| Compound | Space group | Method | Mean atomic volume Vat (T = 300 K) [Å3/atom] | ρ(300 K) [g/cm3] | Static bulk modulus B0 [GPa] | Bulk modulus of elasticity at 0 K [GPa] | Bulk modulus of elasticity at 300 K [GPa] | Cp(300 K) [J/(mol K)] | experiment |
|---|---|---|---|---|---|---|---|---|---|
| ilmenite-type MnNiO3 | - | r²SCAN+U | 9.58 | 5.60 | 205 | 198 | 196 | 91.0 | - |
| Pt2YB | P6222 | r²SCAN | 16.42 | 12.39 | 170 | 167 | 164 | 88.8 | - |
| Ba3Si4 | P42/mnm | r²SCAN | 31.76 | 3.92 | 35 | 35 | 34 | 165.2 | - |
| Zn8TeSe7 | F-43m | r²SCAN | 23.66 | 5.28 | 63 | 62 | 61 | 382 | - |
| BaAu2S2 | I41/amd | r²SCAN+rVV10 | 26.55 | 7.45 | 40 | 40 | 39 | 117.5 | volume 26.10 Å³/atom (293 K, diffraction) |
| Pd3Ti2 | Cmcm | r²SCAN | 15.59 | 8.84 | 169 | 167 | 161 | 124.0 | volume 15.33 Å³/atom (diffraction) |
| BaCuTe2O7 | Ama2 | r²SCAN | 14.25 | 6.02 | 80 | 77 | 75 | 216 | volume 13.85 Å³/atom (diffraction) |
| orthorhombic perovskite GaYO3 | - | r²SCAN | 11.10 | 6.18 | 200 | 195 | 192 | 99.0 | - |
| CuSrAs | P63/mmc | r²SCAN | 22.62 | 5.53 | 62 | 61 | 59 | 73.5 | - |